DFT results

PET-OMat-S (machine-learned potential) gives Pd6PtGe4 (space group P3m1) a volume of 16.7 Å³ per atom.
hybrid DFT (HSE06) gives Al5As3Se3 (space group Pmm2) a volume of 24.2 Å³ per atom.
r2SCAN+rVV10 gives Cs3Cu2CdBr9 (space group P-3m1) a volume of 29.3 Å³ per atom.
Experiment gives WO3 (P6/mmm) a volume of 14.99 Å³/atom (diffraction). PET-MAD-S 1.6 (machine-learned potential) predicts that hexagonal WO3 (space group P6/mmm) has a volume of 14.9 Å³ per atom.
r2SCAN+rVV10 predicts that Cs3Ge2I4Cl3 (space group Imm2) has a volume of 38.4 Å³ per atom.
LDA+U gives YZnAsO (space group P4/nmm) a volume of 16.2 Å³ per atom.
Hartree-Fock gives CaTi2O5 (space group C2) a volume of 12.0 Å³ per atom.
r2SCAN+rVV10 predicts that CaSiSeO6 (space group P312) has a volume of 10.9 Å³ per atom.
EAM (force field) predicts that TiTaMo2 (space group P4mm) has a volume of 16.5 Å³ per atom.
r2SCAN+rVV10 gives CsRbAl2Br8 (space group R-3) a volume of 36.0 Å³ per atom.
hybrid DFT (HSE06) predicts that Cd2Zn3SSe4 (space group R3m) has a volume of 24.7 Å³ per atom.
Measurements on VPd2 (Immm) find a volume of 14.18 Å³/atom (diffraction). rMS-RPBEl gives VPd2 (space group Immm) a volume of 14.1 Å³ per atom.
r2SCAN+rVV10 predicts that Ga2SbP (space group I-42d) has a volume of 23.9 Å³ per atom.
hybrid DFT (HSE06) predicts that Hf3Si2 (space group P4/mbm) (-3% biaxial strain in the (110) plane) has a volume of 17.4 Å³ per atom.
DFT (r2SCAN) gives MgSc6N7 (space group R-3) a volume of 11.3 Å³ per atom.
DFT (r2SCAN) predicts that YPdSn (space group Pnma) has a volume of 22.1 Å³ per atom.
DFT (r2SCAN) gives Nb3V (space group Cmcm) a volume of 16.9 Å³ per atom.
In the lab, MoGe2 (Pnma) shows a volume of 15.65 Å³/atom (diffraction). TM predicts that beta-MoGe2 (space group I4/mmm) has a volume of 14.8 Å³ per atom.
DFT (r2SCAN) predicts that Al17O21N3 (space group P1) has a volume of 9.2 Å³ per atom.
r2SCAN0 predicts that Cs2Na2SeTe (space group P4mm) has a volume of 36.8 Å³ per atom.
SCAN gives VPtGa (space group F-43m) a volume of 16.3 Å³ per atom.
r2SCAN+rVV10 predicts that MgCoCuZn2As3 (space group P1) has a volume of 16.6 Å³ per atom.
DFT (r2SCAN) predicts that Hf2ZrTi3N6 (space group C2/m) (+1.6% uniaxial strain along [100]) has a volume of 10.8 Å³ per atom.
Experiment gives Ca2Co2O5 (P2/c) a volume of 11.94 Å³/atom (240 K, diffraction). r2SCAN+U gives Ca2Co2O5 (space group P2/c) a volume of 12.1 Å³ per atom.